r2SCAN predicts that C2 Ge1 Sb1 V4 (space group P-6m2) has a unscreened plasma energy of free electrons of 3.74 eV, a least unscreened plasma energy over polarisations of 3.31 eV, a lowest plasmon of 17.57 eV, a plasmonic quality −ε1/ε2 at 633 nm of 0.11, a sunlight absorbed by an opaque piece of 41 % and a daylight through a 10 nm film of 28 %. r2SCAN gives Si3 V12 W1 (space group Pmmm) a unscreened plasma energy of free electrons of 2.06 eV, a lowest plasmon of 21.55 eV, a plasmonic quality −ε1/ε2 at 633 nm of 0.13, a sunlight absorbed by an opaque piece of 35 %, a daylight through a 10 nm film of 16 % and a width of hyperbolic range of 0.00 eV. r2SCAN predicts that Al3 Ir1 La2 (space group R-3m) has a unscreened plasma energy of free electrons of 3.45 eV, a least unscreened plasma energy over polarisations of 3.38 eV, a lowest plasmon of 13.65 eV, a plasmonic quality −ε1/ε2 at 633 nm of 0.27, a sunlight absorbed by an opaque piece of 37 % and a daylight through a 10 nm film of 22 %. r²SCAN+rVV10 predicts that Ca2In4Bi3 (space group C2/m) has a unscreened plasma energy of free electrons of 4.37 eV, a least unscreened plasma energy over polarisations of 3.60 eV, a lowest plasmon of 12.02 eV, a plasmonic quality −ε1/ε2 at 633 nm of 0.55, a sunlight absorbed by an opaque piece of 27 % and a daylight through a 10 nm film of 16 %. r2SCAN predicts that Ru2 Ta1 Zr1 (space group Fm-3m) has a unscreened plasma energy of free electrons of 5.26 eV, a lowest plasmon of 15.01 eV, a sunlight absorbed by an opaque piece of 44 %, a daylight through a 10 nm film of 19 % and a mean interband ε2 from 800 to 2500 nm of 26. r2SCAN gives Ba1 Mg4 Sr3 (space group P4/mmm) a unscreened plasma energy of free electrons of 3.84 eV, a least unscreened plasma energy over polarisations of 3.39 eV, a lowest plasmon of 7.98 eV, a plasmonic quality −ε1/ε2 at 633 nm of 0.28, a sunlight absorbed by an opaque piece of 36 % and a daylight through a 10 nm film of 36 %. r2SCAN predicts that Cu1 Fe1 Ni1 Rh1 (space group F-43m) has a unscreened plasma energy of free electrons of 4.73 eV, a plasmonic quality −ε1/ε2 at 633 nm of 0.01, a sunlight absorbed by an opaque piece of 36 %, a daylight through a 10 nm film of 12 % and a mean interband ε2 from 800 to 2500 nm of 40. r2SCAN gives Sr2Zn5Sn (space group Cmcm) a unscreened plasma energy of free electrons of 3.29 eV, a least unscreened plasma energy over polarisations of 2.75 eV, a lowest plasmon of 11.52 eV, a plasmonic quality −ε1/ε2 at 633 nm of 0.07, a sunlight absorbed by an opaque piece of 38 % and a daylight through a 10 nm film of 23 %. r2SCAN gives Bi1 Ce1 O2 Y1 (space group I4mm) a unscreened plasma energy of free electrons of 3.82 eV, a least unscreened plasma energy over polarisations of 0.35 eV, a lowest plasmon of 5.61 eV, a sunlight absorbed by an opaque piece of 56 %, a daylight through a 10 nm film of 68 % and a width of hyperbolic range of 1.00 eV. Measurements on Pt1 Te2 (P-3m1) find a plasma energy of 3.43 eV (in the basal plane, 10 K, Drude-Lorentz fit to infrared conductivity). r²SCAN+rVV10 gives Pt1 Te2 (space group P6_3mc) a unscreened plasma energy of free electrons of 2.32 eV, a lowest plasmon of 18.86 eV, a sunlight absorbed by an opaque piece of 46 %, a daylight through a 10 nm film of 21 %, a width of hyperbolic range of 0.00 eV and a mean interband ε2 from 800 to 2500 nm of 25. r2SCAN gives Hf4 N2 Pt1 (space group Cmcm) a unscreened plasma energy of free electrons of 3.69 eV, a least unscreened plasma energy over polarisations of 2.26 eV, a lowest plasmon of 16.75 eV, a sunlight absorbed by an opaque piece of 46 %, a daylight through a 10 nm film of 33 % and a width of hyperbolic range of 0.11 eV. r2SCAN predicts that Al1 Sn1 Zr4 (space group I422) has a unscreened plasma energy of free electrons of 3.05 eV, a least unscreened plasma energy over polarisations of 2.92 eV, a lowest plasmon of 16.09 eV, a sunlight absorbed by an opaque piece of 45 %, a daylight through a 10 nm film of 24 % and a width of hyperbolic range of 0.00 eV. r2SCAN predicts that Ba2PtSn3 (space group Fmmm) has a unscreened plasma energy of free electrons of 2.53 eV, a least unscreened plasma energy over polarisations of 1.47 eV, a lowest plasmon of 10.78 eV, a sunlight absorbed by an opaque piece of 55 %, a daylight through a 10 nm film of 37 % and a width of hyperbolic range of 0.00 eV. r2SCAN gives Ag4 Y3 Zn2 (space group C2/m) a unscreened plasma energy of free electrons of 4.05 eV, a least unscreened plasma energy over polarisations of 3.39 eV, a lowest plasmon of 11.85 eV, a plasmonic quality −ε1/ε2 at 633 nm of 1.1, a sunlight absorbed by an opaque piece of 30 % and a daylight through a 10 nm film of 42 %. r2SCAN predicts that Au2 Ca1 (space group Imma) has a unscreened plasma energy of free electrons of 5.34 eV, a least unscreened plasma energy over polarisations of 4.57 eV, a lowest plasmon of 8.14 eV, a plasmonic quality −ε1/ε2 at 633 nm of 0.16 and a sunlight absorbed by an opaque piece of 40 %. r2SCAN gives Ag1 Au3 (space group I4/mmm) a unscreened plasma energy of free electrons of 8.37 eV, a least unscreened plasma energy over polarisations of 8.29 eV, a plasmonic quality −ε1/ε2 at 633 nm of 6.6, a sunlight absorbed by an opaque piece of 19 %, a daylight through a 10 nm film of 64 % and a width of hyperbolic range of 0.00 eV. r2SCAN gives Y4CuSe3 (space group I4/mmm) a unscreened plasma energy of free electrons of 2.95 eV, a least unscreened plasma energy over polarisations of 2.47 eV, a lowest plasmon of 15.18 eV, a sunlight absorbed by an opaque piece of 56 %, a daylight through a 10 nm film of 49 % and a width of hyperbolic range of 0.00 eV. r2SCAN predicts that Al1 La2 Ru2 (space group Cmce) has a unscreened plasma energy of free electrons of 2.89 eV, a least unscreened plasma energy over polarisations of 2.76 eV, a lowest plasmon of 11.77 eV, a sunlight absorbed by an opaque piece of 44 %, a daylight through a 10 nm film of 17 % and a width of hyperbolic range of 0.00 eV. r2SCAN predicts that Cr4 In1 S8 (space group F-43m) has a unscreened plasma energy of free electrons of 0.70 eV, a lowest plasmon of 20.11 eV, a sunlight absorbed by an opaque piece of 72 %, a daylight through a 10 nm film of 55 % and a mean interband ε2 from 800 to 2500 nm of 4.0. r2SCAN gives Ge1 Sr1 Zn1 (space group P-6m2) a unscreened plasma energy of free electrons of 2.71 eV, a least unscreened plasma energy over polarisations of 1.86 eV, a lowest plasmon of 11.94 eV, a sunlight absorbed by an opaque piece of 58 %, a daylight through a 10 nm film of 30 % and a width of hyperbolic range of 0.00 eV. r2SCAN gives Al1 Mn2 Mo1 (space group P4/mmm) a unscreened plasma energy of free electrons of 3.86 eV, a least unscreened plasma energy over polarisations of 3.77 eV, a lowest plasmon of 19.49 eV, a sunlight absorbed by an opaque piece of 48 %, a daylight through a 10 nm film of 23 % and a width of hyperbolic range of 0.00 eV. r2SCAN gives In3 Li1 Rh4 (space group I4/mmm) a unscreened plasma energy of free electrons of 5.42 eV, a lowest plasmon of 12.49 eV, a plasmonic quality −ε1/ε2 at 633 nm of 0.02, a sunlight absorbed by an opaque piece of 42 %, a daylight through a 10 nm film of 25 % and a width of hyperbolic range of 0.00 eV. r2SCAN predicts that Cu3 Si1 Sr1 (space group P4/nmm) has a unscreened plasma energy of free electrons of 5.29 eV, a least unscreened plasma energy over polarisations of 4.72 eV, a lowest plasmon of 12.00 eV, a plasmonic quality −ε1/ε2 at 633 nm of 0.40, a sunlight absorbed by an opaque piece of 39 % and a daylight through a 10 nm film of 32 %. r2SCAN predicts that Ag3Al4 (space group Imm2) has a unscreened plasma energy of free electrons of 7.64 eV, a least unscreened plasma energy over polarisations of 7.20 eV, a lowest plasmon of 13.90 eV, a plasmonic quality −ε1/ε2 at 633 nm of 0.79, a sunlight absorbed by an opaque piece of 19 % and a daylight through a 10 nm film of 16 %.